When Ti₂GeC MAX phase is calculated with PBEsol, the ρ(300 K) for 8 nm × 8 nm wire is 26.5 μΩ cm.

We ran PET-OMat-S (machine-learned potential) on half-Heusler LuPtSb (space group F-43m) and found that its formation energy from the elements is -1.2 eV atom⁻¹.

When β-PbO2 (space group P42/mnm) (at 6 GPa) is calculated with PBEsol, the lowest optical phonon frequency at Γ (imaginary shown as negative) is -82.56 cm⁻¹.

When Ca₃Tl₂Cd (space group P-3m1) is calculated with r2SCAN (remark: doubtful: it includes the strain energy of another functional's geometry), the formation energy from the elements is -0.5 eV atom⁻¹.

We ran PBEsol on YScN₂ (space group P3m1) and found that its mean atomic volume is 15 Å³ per atom.

We ran LDA on a (100) slab of NaAlSi (thickness ≈ 8 Å) and found that its lattice parameter a is 4.069 angstrom, its unit cell dimension b is 7.187 angstrom, its ⟨d_NN⟩ is 2.656 angstrom and its vertical distance between the top and bottom atoms is 6.075 angstrom.

We ran PET-OMAD-S (machine-learned potential) on BeZnSe₂ (space group R3m) (ε_biax = +0.5% in the (0001) plane) and found that its mean atomic volume is 20 Å³ per atom.

When RbTl₄F₅ (space group C2) is calculated with PBE0, the computed minimum direct energy gap is 5.35 eV and the density ρ is 5.07 g/cm3.

We ran PBEsol on LuCo₂Si₂ (space group I4/mmm) (wavelength: 633, thickness: 10) and found that its smallest eigenvalue of the plasma frequency tensor is 3.54 eV, its intermediate principal plasma energy normalized to the largest is 0.72, its reflectance R at λ = 633 nm is 52 %, its localized surface plasmon resonance quality factor −ε_1/ε_2 at 633 nm is 0.32, its lightness index L* is 74 and its a* is 6.

In experiments on LuAlO3 (perovskite, Pnma), the density is 8.34 g/cm³ (single crystal). When LuAlO₃ (space group Imma) is calculated with r2SCAN, the density ρ is 8.37 g/cm3, the signed distance to the hull of all other phases (positive above) is 57 meV atom⁻¹ and the cohesive energy E_c is 6.85 eV atom⁻¹.

We ran r2SCAN+rVV10 on NaAg₂SeI (space group Fmm2) and found that its formation energy from the elements is -0.6 eV atom⁻¹.

We ran r2SCAN on cubic Nb₃Sn and found that its magnetization M is 0.1 μB per atom.

When BaAg₂P₄ (space group Fddd) is calculated with r2SCAN+rVV10, the formation energy from the elements is -0.4 eV atom⁻¹.

When AlAs (F-43m) is measured, the thermal conductivity is 91 W/(m K) (300 K, handbook value). We ran PET-OMAD-S (machine-learned potential) on AlAs and found that its lattice thermal conductivity (κ_xx + κ_yy + κ_zz)/3 at room temperature is 64.51 W/m-K and its average κ_L at room temperature (isotopically pure) is 64.51 W/m-K.

We ran r2SCAN on SrCd2P2 (space group P-3m1) and found that its density ρ is 5.18 g/cm3, its signed distance to the hull of all other phases (positive above) is -92 meV atom⁻¹ and its cohesive energy E_c is 2.89 eV atom⁻¹.

In the lab, BaCa2Si3O9 (P-1) shows a density of 3.73 g/cm³ (walstromite, synthetic, X-ray cell). We ran r2SCAN on BaCa2Si3O9 (space group P-1) and found that its density ρ is 3.71 g/cm3, its signed distance to the hull of all other phases (positive above) is -8 meV atom⁻¹ and its cohesive energy E_c is 6.33 eV atom⁻¹.

We ran PBEsol on IrCu (space group P-6m2) and found that its lattice parameter a is 2.653 angstrom, its c lattice constant is 4.270 angstrom, its density ρ is 16.32 g/cm3 and its ⟨d_NN⟩ is 2.627 angstrom.

When Fe(OH)2F (space group Cc) is calculated with HSE06, the computed minimum direct energy gap is 4.07 eV.

We ran r2SCAN+U fit to orders, mean field on BaMnO2 (space group P3121) (transition: Néel) and found that its Néel temperature in the mean-field approximation from a fit to the energies of magnetic configurations is 327 K.

When ThZrSn (space group I4/mmm) is calculated with PBE, the formation energy from the elements is -0.5 eV atom⁻¹.

When Tl₃NbTe₄ (space group I-43m) is calculated with r2SCAN with spin-orbit coupling, the electronic band gap E_g at the r²SCAN+SOC level is 1.40 eV.

When BaCu₄Se₃ (space group P4/mmm) is calculated with r2SCAN, the density ρ is 6.71 g/cm3, the signed distance to the hull of all other phases (positive above) is 67 meV atom⁻¹ and the cohesive energy E_c is 3.80 eV atom⁻¹.

Measurements on unstrained CsI (B2 (CsCl-type), Pm-3m) find a band gap of 6.3 eV. We ran HSE06@PBE on B1 CsI (ε_biax = +1.5% in the (001) plane) and found that its computed lowest direct bandgap is 4.855 eV.

When Sr₃CaS₄ (space group Pm-3m) is calculated with PBE, the mean atomic volume is 27 Å³ per atom.

When Ag2MnO4Cl (space group P4/nmm) is calculated with HSE06, the computed minimum direct energy gap is 0.73 eV.

We ran r2SCAN on KPt2InS6 (space group C2/m) and found that its formation energy from the elements is -0.7 eV atom⁻¹.

We ran SevenNet-0 (machine-learned potential) on a neutral F interstitial (Fᵢ) in GaN (36-atom simulation cell, Ga-rich chemical potentials) and found that its defect formation enthalpy ΔH_f is 0.4 eV.

When NaSbF₆ (space group Fm-3m) (uniaxial ε_[111] = +3%, ε_⊥ = 0) is calculated with r2SCAN, the ⟨d_NN⟩ is 1.944 angstrom.

We ran HSE06 on CaTiOF₄ (space group Pc) and found that its computed minimum direct energy gap is 5.76 eV.

Measurements on bulk CdCl2 (R-3m) find a band gap of 6.4 eV (single crystal, near-normal-incidence reflectance). When a sheet of CdCl2 (space group R-3m) (4 layers) is calculated with WC, the computed E_gap is 3.5 eV.

Measurements on YF3 (Pnma) find a density of 5.07 g/cm³ and a cohesive energy of 6.14 eV per atom (heats of formation). We ran r2SCAN+rVV10 on YF₃ (space group Pm-3m) and found that its density ρ is 2.96 g/cm3 and its cohesive energy E_c is 6.13 eV atom⁻¹.

When Li₅Mg₃Pd₅Ge₅ (space group R3m) is calculated with PBEsol, the density ρ is 6.03 g/cm3 and the electronic density of states at the Fermi level N(E_F) is 0.34 per eV per atom.